Calculated properties

Measurements on FeGe (P213) find a Sommerfeld coefficient of 10.6 mJ/(mol K²) (at low temperatures, from the heat capacity, on single crystals). PBEsol+DMFT predicts that hexagonal FeGe [P6/mmm] (+1.6% uniaxial strain along [11-20]) has an electronic heat capacity coefficient γ of 37.72 mJ/(mol K²).
DFT-r2SCAN gives SrMgRhSn2 [P4/nmm] an energy above hull of 33 meV/atom, a cohesive energy of 3.71 eV/atom, a states at Fermi level of 0.43 per eV per atom, an unenhanced Sommerfeld coefficient of 5.00 mJ/(mol K²), a density of 6.04 g/cm³ and a formation energy with spin-orbit coupling of -0.615 eV/atom.
DFT-r2SCAN gives ScMnCu4Zn2 [P4/mmm] an energy above hull of 72 meV/atom, a cohesive energy of 3.37 eV/atom, a states at Fermi level of 0.43 per eV per atom, an unenhanced Sommerfeld coefficient of 8.16 mJ/(mol K²) and a density of 7.39 g/cm³.
DFT-r2SCAN gives NiSn with Pt on 3 of 10 Ni sites a volume change on forming from the elements of -8.74 %, a heat of formation of -0.3988 eV/atom and an energy above competing phases of -0.0070 eV/atom.
DFT-r2SCAN predicts that Ag4ZnIn [P4/mmm] has an energy above hull of 39 meV/atom, a cohesive energy of 2.57 eV/atom, a states at Fermi level of 0.25 per eV per atom, an unenhanced Sommerfeld coefficient of 3.60 mJ/(mol K²) and a density of 9.63 g/cm³.
DFT-r2SCAN predicts that Mg3Pt2Al [Fd-3m] has a vibrational entropy (50 K) of 18.0 J/(mol K), a vibrational entropy (100 K) of 58.8 J/(mol K), a vibrational entropy (200 K) of 132.6 J/(mol K), a vibrational entropy (298 K) of 185.4 J/(mol K), a vibrational entropy (600 K) of 285.0 J/(mol K) and a vibrational entropy (1000 K) of 360.6 J/(mol K).
PBEsol+DMFT gives VRh [Cmmm] an electronic heat capacity coefficient γ of 5.952 mJ/(mol K²).
DFT-r2SCAN gives Sc5SnS4 [I4/m] an energy above hull of 95 meV/atom, a cohesive energy of 5.28 eV/atom, a states at Fermi level of 0.44 per eV per atom, an unenhanced Sommerfeld coefficient of 10.3 mJ/(mol K²), a density of 4.06 g/cm³ and a formation energy with spin-orbit coupling of -1.760 eV/atom.